{"formula": "PtSn3O8", "sg": "Cmmm, #65", "xc": "DFT-HSE06", "cell volume per atom [A^3/atom]": 11.7}
{"formula": "ZrTiAs", "sg": "I4/mmm", "case": "at 10 GPa", "xc": "DFT-HSE06", "cell volume per atom [A^3/atom]": 16.5}
{"formula": "K2PuBr5", "sg": "Pnma, #62", "xc": "r2SCAN+U", "cell volume per atom [A^3/atom]": 32.5}
{"formula": "Al2(SeO4)3", "sg": "Pbcn", "xc": "DFT-r2SCAN", "cell volume per atom [A^3/atom]": 12.7}
{"formula": "MnFeCo3PtNi2", "sg": "P2/m, #10", "xc": "DFT-PBEsol", "remark": "doubtful: it relaxed to a cell whose proportions differ from the given one's by over 8%", "cell volume per atom [A^3/atom]": 11.4}
{"formula": "NiFeCl6", "sg": "C2/m", "xc": "r2SCAN+U+rVV10", "cell volume per atom [A^3/atom]": 22.6}
{"formula": "Ca2PbMgBr8", "sg": "P2/m, #10", "xc": "r2SCAN+rVV10", "cell volume per atom [A^3/atom]": 31.4}
{"formula": "Ca2HgZn3O6", "sg": "P3m1", "xc": "DFT-HSE06", "cell volume per atom [A^3/atom]": 14.7}
{"formula": "ordered Si0.5Ge0.5", "sg": "P-6m2, #187", "xc": "DFT-r2SCAN", "cell volume per atom [A^3/atom]": 21.4}
{"formula": "CaGa2O4", "sg": "Pna21, #33", "xc": "revPBE", "cell volume per atom [A^3/atom]": 14.0, "experiment": "volume = 12.69 Å³/atom (diffraction)"}
{"formula": "In2ZrF6", "sg": "P-3m1, #164", "case": "(0001) plane strained biaxially by -2.4%", "xc": "optB88-vdW", "cell volume per atom [A^3/atom]": 17.0}
{"formula": "EuCuBi", "sg": "P63/mmc, #194", "xc": "r2SCAN+rVV10", "cell volume per atom [A^3/atom]": 25.6}